Simulation summary

| compound | symmetry | functional | result | measured |
|---|---|---|---|---|
| titanium tin carbide (Ti2SnC) | R-3m | r²SCAN | E_hull 50 meV atom⁻¹; atomization energy per atom 5.81 eV per atom; density of states at the Fermi energy 0.56 per eV per atom; band-structure Sommerfeld coefficient γ_band 5.24 mJ/(mol K²); density 6.23 g cm⁻³; formation enthalpy with spin-orbit coupling -0.750 eV per atom | Ti2SnC (211 MAX phase, P63/mmc): density 6.36 g/cm³ (theoretical density from lattice parameters) |
| Ta-Fe-Ni compound Ta4FeNi | I422 | r²SCAN | E_hull 39 meV atom⁻¹; atomization energy per atom 6.98 eV per atom; density of states at the Fermi energy 0.83 per eV per atom; band-structure Sommerfeld coefficient γ_band 11.76 mJ/(mol K²); density 15.06 g cm⁻³; formation enthalpy with spin-orbit coupling -0.134 eV per atom | - |
| PdAuGe2 (palladium gold germanide) | P-3m1 | r²SCAN | E_hull 93 meV atom⁻¹; atomization energy per atom 3.94 eV per atom; density of states at the Fermi energy 0.29 per eV per atom; band-structure Sommerfeld coefficient γ_band 2.76 mJ/(mol K²); density 10.32 g cm⁻³; formation enthalpy with spin-orbit coupling -0.125 eV per atom | - |
| MnTeS4 | P2/m | r2SCAN+rVV10 | E_hull 88 meV atom⁻¹; atomization energy per atom 3.36 eV per atom; density of states at the Fermi energy 0.05 per eV per atom; band-structure Sommerfeld coefficient γ_band 0.66 mJ/(mol K²); density 4.05 g cm⁻³; formation enthalpy with spin-orbit coupling -0.305 eV per atom | - |
| Sc-Co-Ni-Rh compound Sc4CoNi2Rh | R-3m | r²SCAN | E_hull 19 meV atom⁻¹; atomization energy per atom 5.01 eV per atom; density of states at the Fermi energy 0.62 per eV per atom; band-structure Sommerfeld coefficient γ_band 11.68 mJ/(mol K²); density 5.96 g cm⁻³ | - |
| Ta-Co-Ga compound TaCoGa | P-6m2 | r²SCAN | E_hull 154 meV atom⁻¹; atomization energy per atom 5.37 eV per atom; density of states at the Fermi energy 0.54 per eV per atom; band-structure Sommerfeld coefficient γ_band 3.81 mJ/(mol K²); density 12.22 g cm⁻³; formation enthalpy with spin-orbit coupling -0.200 eV per atom | - |
| LaGaP (lanthanum gallium phosphide) | C2/m | r2SCAN+rVV10 | E_hull 92 meV atom⁻¹; atomization energy per atom 4.74 eV per atom; density of states at the Fermi energy 0.26 per eV per atom; band-structure Sommerfeld coefficient γ_band 1.86 mJ/(mol K²); density 5.35 g cm⁻³ | - |
| rock-salt scandium monosulfide (ScS) | Fm-3m | r²SCAN | E_hull 16 meV atom⁻¹; atomization energy per atom 5.60 eV per atom; density of states at the Fermi energy 0.51 per eV per atom; band-structure Sommerfeld coefficient γ_band 2.42 mJ/(mol K²); density 3.62 g cm⁻³ | Sommerfeld coefficient 5.16 mJ/(mol K²) (below 9 K, from the specific heat, on a polycrystal), density 3.59 g/cm³ (pycnometry) |